First-principles data

Formula, Space group, System, Functional, Remark, Result, observed
Cs2CrNp2Se6, C2/m, -, r2SCAN+rVV10, -, magnetisation 0.32 T, -
Rb2Ba2NpO6, C2/m, -, r2SCAN+U, -, magnetisation 0.048 T, -
Ba3CeScS6, R-3c, -, r2SCAN+rVV10 shifted to the HSE06 gap, -, refractive index at long wavelengths 2.18; electronic permittivity 4.75; refractive index at 589 nm 2.27; birefringence at long wavelengths 0.124; birefringence at 589 nm 0.195; Abbe number 11, -
platinum, I4/mmm, -, GFN1-xTB (tight binding), -, volume 17.4 Å³ per atom, Pt (Fm-3m): volume 15.08 Å³/atom (diffraction)
beta-Si3N4, P63/m, interstitial Mg, HSE06 hybrid DFT, further charges may be stable, zero phonon line (hole capture at charge +1) 4.17 eV; relaxation energy (hole capture at charge +1) 0.89 eV; mean phonon energy (hole capture at charge +1) 74 meV; lower bound on the Huang Rhys factor (hole capture at charge +1) 12.0; classical barrier to nonradiative capture (hole capture at charge +1) 3.02 eV; emission peak if radiative (hole capture at charge +1) 3.28 eV, -
Ba2VN3(010), Cmce, terminated by Ba over N, r2SCAN meta-GGA, -, outer atoms move out from slab middle (Ba) -0.16 Å, -
L12 VRh3, -, -0.75% uniaxial strain along [111], GGA-PBEsol, -, lowest optical phonon at the zone centre (negative if imaginary) 132.3 cm⁻¹, -
CoPt4Ni4, I4/mmm, "Ag_Ni defect, 1 in 12", OFR2, -, density of states within about 0.4 eV of the Fermi level 1.256 states/eV per atom; spin polarisation near the Fermi level -52.37 %; net spin moment of the cell 18.8 μB; largest spin moment on one atom 1.972 μB, -
Ta4NbCr, P4/mmm, -, r2SCAN meta-GGA, -, interband ε2 (0.5 eV) 85; interband ε2 (0.75 eV) 41; interband ε2 (1 eV) 22; interband ε2 (1.25 eV) 17; interband ε2 (1.5 eV) 15; interband ε2 (2 eV) 18, -
Hf2TiRh2NiAl3, Amm2, "Pb_Al defect (10-fold site), 1 in 9", r2SCAN meta-GGA, -, density of states within about 0.4 eV of the Fermi level 0.423 states/eV per atom, -
Ti2I2BrCl, Pmn21, -, HSE06 hybrid DFT, -, theoretical band gap 2.58 eV, -
Cd4ZnS5, P63mc, -, DD-r2SCANH with spin-orbit coupling, -, excess of the least direct gap over the band gap by DD-r2SCANH 0.00 eV, -
CrCl2F, Immm, -, r2SCAN+rVV10, -, energy of formation -2.09 eV per atom, -
K2FeSe2, Ibam, -, r2SCAN meta-GGA, -, density 3.346 g/cm³; mean distance to the nearest neighbour 2.806 Å; lattice constant a 7.066 Å; lattice constant b 13.23 Å; lattice constant c 6.199 Å; mean distance from the Fe site to its 4 nearest neighbours 2.475 Å, -
InAl3As4, P-43m, O_As defect, r2SCAN with HSE06 band edges, -, zero phonon line (hole capture at charge 0) 1.20 eV; relaxation energy (hole capture at charge 0) 0.76 eV; mean phonon energy (hole capture at charge 0) 22 meV; lower bound on the Huang Rhys factor (hole capture at charge 0) 34.5; classical barrier to nonradiative capture (hole capture at charge 0) 0.06 eV, -
BaGa2SiSe6, P1, -, r2SCAN+rVV10 and r2SCAN, -, largest longitudinal e 0.68 C/m²; largest longitudinal d 15.2 pC/N; largest shear d 30.9 pC/N; size of hydrostatic d 6.4 pC/N; largest longitudinal g 131 mV m/N; largest thickness coupling k2 5.3 %, -